Mn3N (P-6m2) by PET-OMat-S (machine-learned potential) -> lowest optical phonon at the zone centre (negative if imaginary) 199.3 cm⁻¹
trigonal cesium nonachlorodibismuthate(10-11) surface (P321), d_slab = 10.8 Å by DFT-LDA -> calculated band gap 2.97 eV; vs measured: bulk Cs3Bi2Cl9 (Pnma): optical gap = 3.02 eV (UV-vis absorption)
monoclinic Cr1 Nb1 Ru1 Se6 (C2/m) by r²SCAN+rVV10 -> volume 21.1 Å³ per atom
orthorhombic Ir1 Nb1 Zn1 (Cmcm) by r²SCAN -> states at Fermi level with spin-orbit coupling 0.45 per eV per atom, cohesive energy with spin-orbit coupling 5.22 eV/atom
monoclinic Ba1 Cu1 F7 Fe1 (C2) by r²SCAN+U -> formation energy -2.91 eV per atom
Y3Cu2Ga (P4/mmm) by r²SCAN -> width of hyperbolic range 0.00 eV, mean interband ε2 from 800 to 2500 nm 32
WSSe on Mo0.5W0.5S2 by r²SCAN+rVV10 -> binding energy 18.04 meV/Å², spacing 3.47 Å, interface dipole -0.075 eV
tetragonal Ag1 Hg2 In1 Te4 (I-42m), hole transport by HSE06+SOC -> Seebeck coefficient at 300 K (doping 1e+18 per cm³) 426 μV/K, Seebeck coefficient at 300 K (doping 1e+19 per cm³) 237 μV/K, Seebeck coefficient at 300 K (doping 1e+20 per cm³) 90 μV/K, Seebeck coefficient at 300 K (doping 1e+21 per cm³) 27 μV/K